Calculated properties

Q: What does r2SCAN give for ordered Hf₀.₅Ti₀.₅O₂ (#18)?
A: The shear modulus is 90.4 GPa, the Young's modulus is 238 GPa, the Poisson ratio is 0.32, the density is 7.15 g/cm³, the hydrostatic bulk modulus is 218 GPa and the universal anisotropy index is 0.28.
Experimentally, Hf0.5Ti0.5O2 (Pbcn) has a density of 7.21 g/cm³. Experimentally, Hf0.5Ti0.5O2 (columbite-type (alpha-PbO2), disordered cations, Pbcn) has a bulk modulus of 147 GPa (ceramic, 300 K, high-pressure x-ray diffraction).

Q: What does r2SCAN give for Mn₈Sn₂B₃ (#59)?
A: The shear modulus is 77.7 GPa, the Young's modulus is 188 GPa, the Poisson ratio is 0.21, the density is 7.04 g/cm³, the hydrostatic bulk modulus is 108 GPa and the universal anisotropy index is 0.20.

Q: What does r2SCAN+rVV10 give for GaTeS₃ (#14)?
A: The shear modulus is 14.4 GPa, the Young's modulus is 35.5 GPa, the Poisson ratio is 0.23, the density is 3.88 g/cm³, the hydrostatic bulk modulus is 22.0 GPa and the universal anisotropy index is 0.77.

Task: estimate the r2SCAN result for Y₁₂Pd₆In (#204).
Answer: shear modulus 24.6 GPa, Young's modulus 65.3 GPa, Poisson ratio 0.33, density 6.09 g/cm³, hydrostatic bulk modulus 62.6 GPa and universal anisotropy index 0.14